First-principles data

hexagonal CaLaPd4Sn2 in P-6m2 | DFT-r2SCAN | mean Bader charge (Ca): 1.41 e | mean Bader charge (La): 1.59 e | mean Bader charge (Pd): -0.82 e | mean Bader charge (Sn): 0.14 e
monoclinic NaCaSiO3(OH) in P21, mobile holes (h⁺) | HSE06 + spin-orbit coupling (remark: The holes are so heavy that they may hop rather than move in bands, which the calculation assumes) | Seebeck coefficient at 600 K (doping 1e+18 per cm³): 815 μV/K | Seebeck coefficient at 600 K (doping 1e+19 per cm³): 617 μV/K | Seebeck coefficient at 600 K (doping 1e+20 per cm³): 419 μV/K | Seebeck coefficient at 600 K (doping 1e+21 per cm³): 221 μV/K
Zr4C3As in P63/mmc | DFT-r2SCAN | plasma frequency: 3.84 eV | rms Fermi velocity: 6.05 ×10⁵ m/s | resistivity times mean free path: 20.6 ×10⁻¹⁶ Ω m² | lowest plasma frequency: 2.03 eV | highest plasma frequency: 4.48 eV | resistivity times mean free path along best axis: 15.1 ×10⁻¹⁶ Ω m²
Nb3Mo4 in R-3 | DFT-r2SCAN | formation energy: -0.12 eV/atom
tetragonal YSeF in P4/nmm | DFT-PBEsol | calculated band gap: 0.80 eV
monoclinic MgZr5N6 in C2/m | DFT-r2SCAN | states at the Fermi level: 0.26 per eV per atom
BeTe(110) on top of K3P(10-10) | r2SCAN+rVV10 with HSE06 band edges | valence offset (film less substrate): -1.54 eV | conduction offset (film less substrate): -0.0283 eV
YAB (YAl3(BO3)4) | vdW-DF-cx | isotropic Poisson's ratio: 0.291 | elastic constant C11: 414 GPa | elastic constant C13: 96.0 GPa; vs lab value: C11 404.7 GPa (295 K, ultrasonic pulse-echo), C13 97.5 GPa (295 K, ultrasonic pulse-echo)
Ra2ZrSe4 in I4/mmm | r2SCAN+rVV10 | formation energy: -2.02 eV/atom
tetragonal Y5Ga2Sn in I4/mcm | DFT-r2SCAN | states at Fermi level with spin-orbit coupling: 0.62 per eV per atom
NiSb2(010)/Ca2Ge(011) interface | r2SCAN+rVV10 with HSE06 band edges (remark: this method failed a lab check: a barrier's change between two metals on one substrate) | electron barrier: 0.699 eV | hole barrier: -0.00444 eV
hexagonal Mg3MnH7 in P63/mmc | DFT-r2SCAN | formation energy: -0.28 eV/atom
cubic Mn15O20Br6 in Fm-3m | r2SCAN+U | net magnetic moment: 0.00 μB/atom
tetragonal Ti5Al11 in P4mm | DFT-r2SCAN | mean Bader basin volume (Ti): 12.4 Å³ | mean Bader basin volume (Al): 17.1 Å³
cubic CuCdCr4Se8 in F-43m | DFT-r2SCAN (remark: metallic, and in good metals electrons carry most of the heat) | bulk over shear modulus: 3.15 | longitudinal sound speed: 4.33 km/s | transverse sound speed: 2.05 km/s | mean sound speed: 2.30 km/s | Debye temperature: 247 K | minimum lattice thermal conductivity: 0.61 W/(m K)
Pm-3m ScAl3(100) on Pnma Sb2S3(100) | r2SCAN+rVV10 (remark: this method failed a lab check: work of separation) | work of separation: 1.53 J/m²
InN(11-20) on top of BiInO3(110) | r2SCAN+rVV10 with HSE06 band edges | valence offset (film less substrate): 0.287 eV | conduction offset (film less substrate): -2.87 eV
cubic TiFeRhSn in F-43m | DFT-r2SCAN | wavelength (dip in reflectance): 610 nm | reflectance (dip in reflectance): 45 %
MnNi6As in P4/mmm | DFT-r2SCAN | resistivity times mean free path along worst axis: 12.9 ×10⁻¹⁶ Ω m² | spin polarisation of current: 59 %
monoclinic Sr2CaUAs4 in P2/m | r2SCAN+rVV10 | sizes of spin moments (with spin-orbit coupling, U): 0.42 μB
orthorhombic MgBeO2 in Pna21, interstitial Mg | r2SCAN with HSE06 band edges (remark: further charges may be stable) | transition level above valence band (+2/0): 5.93 eV | transition level below conduction band (+2/0): 0.63 eV
orthorhombic Sc2NiSi4 in Ibam | BEEF-vdW | density of states within about 0.4 eV of the Fermi level: 0.453 states/eV per atom
YFeGeH in P4/nmm | DFT-PBEsol | largest atomic moment: 1.43 μB | magnetisation: 0.00 T | size of the spin polarisation at Fermi level: 0.00 % | lead of parallel spins over the best other order: -29 meV per magnetic atom
orthorhombic Lu6Hf3N10 in Cmc21 | DFT-r2SCAN | formation energy: -1.99 eV/atom